| compound | space group | system | method | remark | result | lab value |
|---|---|---|---|---|---|---|
| MoPt$_{8}$Ta | #65 | - | r2SCAN meta-GGA | - | volume 15.4 Å³ per atom | - |
| C$_{26}$H$_{42}$N$_{4}$ | #2 | - | r2SCAN+rVV10 | - | elastic constant (C45) -1.7 GPa; elastic constant (C46) -1.0 GPa; elastic constant (C56) 0.6 GPa | - |
| Nb2Ir2InSb | I-42d | (001) surface, ending in 2 Ir over Nb2InSb, from the bulk band edges | r2SCAN meta-GGA | - | surface ionization energy 4.69 eV | - |
| aluminum (110) on top of Ga$_{2}$AsP (100) [zincblende (110)] | - | - | r2SCAN+rVV10 | this method failed a lab check: work of separation | work of separation 1.24 J/m² | - |
| (001) B$_{3}$Pt$_{4}$ surface | #15 | terminated by a half-occupied layer of B over Pt | r2SCAN meta-GGA | - | work function 4.57 eV | - |
| MgN$_{16}$Ti$_{8}$Zn$_{7}$ | #1 | - | r2SCANh | - | density 4.72 g/cm³; energy above competing phases 10 meV/atom | - |
| monoclinic AgCNS | - | holes | r2SCAN+SOC | - | Seebeck coefficient at 900 K (doping 1e+18 per cm³) 712 μV/K; Seebeck coefficient at 900 K (doping 1e+19 per cm³) 514 μV/K; Seebeck coefficient at 900 K (doping 1e+20 per cm³) 318 μV/K; Seebeck coefficient at 900 K (doping 1e+21 per cm³) 135 μV/K | - |
| (0001) C$_{3}$PbSnTa$_{2}$Zr$_{2}$ surface | #156 | - | r2SCAN meta-GGA | - | surface energy 0.35 J/m² | - |
| Bi$_{2}$MgS$_{4}$ | #227 | - | r2SCAN+rVV10 | - | theoretical least direct gap with spin-orbit coupling 1.95 eV | - |
| CdHgTe$_{2}$ | #160 | at 300 K | r2SCAN+rVV10 | - | frequency below which heat is carried (50%) 24 cm-1; frequency below which heat is carried (90%) 70 cm-1 | - |
| Mo$_{2}$GaC (0001) on top of tungsten disulfide (0001) | - | - | r2SCAN+rVV10 with HSE06 band edges | this method failed a lab check: a barrier's change between two metals on one substrate | electron barrier 0.401 eV; hole barrier 1.10 eV | - |
| BiInSnO6 | P42nm | 119Sn Mössbauer spectrum | r2SCAN meta-GGA | - | isomer shift against CaSnO3 or SnO2 (Sn) 0.08 mm/s; quadrupole splitting (Sn) -0.46 mm/s; field gradient Vzz (Sn) 4.81 ×10²¹ V/m²; field gradient's asymmetry (Sn) 0.97 | - |
| Pd$_{2}$PtSi | #69 | - | r2SCAN meta-GGA | - | plasma frequency 2.87 eV; rms Fermi velocity 4.83 ×10⁵ m/s; resistivity times mean free path 30.3 ×10⁻¹⁶ Ω m²; lowest plasma frequency 2.66 eV; highest plasma frequency 3.09 eV; resistivity times mean free path along best axis 25.4 ×10⁻¹⁶ Ω m² | - |
| BiFO$_{2}$Zn | #99 | - | r2SCAN meta-GGA | - | theoretical gap slope with log volume 2.59 eV; theoretical least direct gap slope with log volume 0.74 eV | - |
| K$_{3}$O$_{7}$Ta$_{2}$ | #139 | - | r2SCAN, from the Fermi surface | - | mean plasma frequency 1.39 eV | - |
| zircon O$_{4}$TbV | - | - | HSE06 hybrid DFT | 4f levels left out | theoretical least direct gap 4.49 eV; theoretical band gap with spin-orbit coupling 4.49 eV | - |
| CuGa$_{2}$NiRh$_{4}$ | #123 | - | r2SCAN meta-GGA | - | plasma frequency 4.68 eV; rms Fermi velocity 4.90 ×10⁵ m/s; resistivity times mean free path 12.9 ×10⁻¹⁶ Ω m²; lowest plasma frequency 4.47 eV; highest plasma frequency 4.78 eV; resistivity times mean free path along best axis 12.2 ×10⁻¹⁶ Ω m² | - |
| Au$_{5}$LaZn | #119 | - | r2SCAN meta-GGA | - | states at the Fermi level 0.36 per eV per atom | - |
| (0001) O$_{3}$TaTi$_{5}$ surface | #157 | - | r2SCAN meta-GGA | - | surface energy 1.54 J/m² | - |
| CuF$_{6}$InRb | #163 | - | HLE17 | - | largest spin moment on one atom 0.713 μB | - |
| Ni$_{2}$RhRu | #119 | - | r2SCAN meta-GGA | - | colour CIELAB (L*) 91; colour CIELAB (a*) -1; colour CIELAB (b*) 3; colour CIELAB (C*) 3 | - |
| (010) F$_{6}$Mn$_{2}$Sr surface | #12 | 4.1 Å film | r2SCAN+rVV10 | not the ground state | net magnetic moment 1.11 μB per atom | - |
| (ZnO)$_{0.758}$(Ga$_{2}$O$_{3}$)$_{0.143}$(In$_{2}$O$_{3}$)$_{0.099}$ glass | - | - | r2SCAN meta-GGA | a learned potential made the glass | static dielectric constant 13.351 | - |
| Ba$_{3}$O$_{24}$Sr$_{5}$Ti$_{8}$ | #123 | - | r2SCAN meta-GGA | - | energy above hull 5 meV/atom; cohesive energy 6.45 eV/atom; density 5.49 g/cm³ | - |
| TiCuSi | Pnma | - | r2SCAN meta-GGA | - | mean phonon frequency (Ti) 227 cm-1; mean phonon frequency (Cu) 179 cm-1; mean phonon frequency (Si) 333 cm-1 | - |
| Mg2(OH)3Cl | Pnma | - | r2SCAN meta-GGA | - | hole mass (along a) 2.2 m_e; hole mass (along c) 21 m_e; hole mass (along b) 33 m_e | - |
| ILi | #194 | - | r2SCAN+rVV10 | - | volume 26.4 Å³ per atom | ILi (Fm-3m): volume 27.00 Å³/atom (diffraction) |
| Tm2RuB6 | Pbam | - | r2SCAN meta-GGA | - | nearest neighbours (B–B) 1.71 Å; nearest neighbours (Ru–B) 2.32 Å; nearest neighbours (Tm–B) 2.56 Å | - |
| Al$_{2}$CaO$_{4}$ | #11 | point defect Mn$_{\mathrm{Ca}}$, 1 in 4 | MGGAC | - | net spin moment of the cell 4.99 μB; largest spin moment on one atom 4.613 μB | - |
| LuRu$_{4}$Sn$_{2}$Ta | #123 | pair: Lu Ta | a learned potential, in random cells that it relaxed and DFT didn't | - | ordering energy by a learned potential, in cells that it relaxed and DFT didn't 7 meV per atom | - |
| AgY$_{4}$ | #139 | - | r2SCAN meta-GGA | - | volume 29.7 Å³ per atom | - |
| Na$_{2}$O$_{6}$OsSn | #12 | - | r2SCAN meta-GGA | - | formation energy -1.55 eV per atom | - |